Simulation summary

Compound  Space group  Case  measured  Method  Result
AlNaTe₂  I-42d  -  -  HSE06 hybrid DFT  calculated minimum direct band gap 3.13 eV; crystallographic density D_x 3.72 g/cm3
PbMnF6  R-3  -  -  HSE06 hybrid DFT  calculated minimum direct band gap 4.32 eV; crystallographic density D_x 4.58 g/cm3
As₃K₃Sr₂  I-42m  -  -  r2SCAN+rVV10  calculated minimum direct band gap 0.53 eV
YInS3  R-3  -  -  HSE06 hybrid DFT  calculated minimum direct band gap 2.95 eV
O₄Rb₄Sn  P-1  -  -  r2SCANh  calculated minimum direct band gap 3.71 eV; calculated band gap with SOC 3.65 eV; crystallographic density D_x 4.31 g/cm3; energy relative to the most stable decomposition products -79 meV/atom
LaRb₂SbSe₄  Cm  -  -  r2SCAN meta-GGA  calculated minimum direct band gap 1.42 eV
Cs2HgFe(CN)6  Fm-3m  no spin  -  r2SCAN+rVV10  calculated minimum direct band gap 4.14 eV
Sn2OBr2  C2/m  -  -  HSE06 hybrid DFT  calculated minimum direct band gap 3.11 eV
beryllium imide (BeNH)  P4/nmm  -  -  HSE06 hybrid DFT  calculated minimum direct band gap 4.64 eV
alpha-BiB3O6  C2  -  -  HSE06 hybrid DFT  calculated minimum direct band gap 5.88 eV
gallium tantalate (GaTaO₄)  I4₁md  -  GaTaO4 (P2/c): band gap 4.61 eV (powder, diffuse reflectance)  HSEsol  calculated minimum direct band gap 4.02 eV; calculated band gap with SOC 4.01 eV; crystallographic density D_x 8.20 g/cm3; energy relative to the most stable decomposition products 41 meV/atom
K2BaMgBi2  Pmc21  -  -  r2SCAN+rVV10  calculated minimum direct band gap 0.50 eV
Na2Mo2O7  P21  -  -  r2SCAN+rVV10  calculated minimum direct band gap 2.68 eV
lithium metaphosphate (LiPO₃)  I-42d  -  -  HSE06 hybrid DFT  calculated minimum direct band gap 7.97 eV
CaMoO₃  Pnma  -  -  r2SCAN+U  calculated minimum direct band gap 1.29 eV
CaGaSiH  P-3m1  -  -  HSE06 hybrid DFT  calculated minimum direct band gap 1.29 eV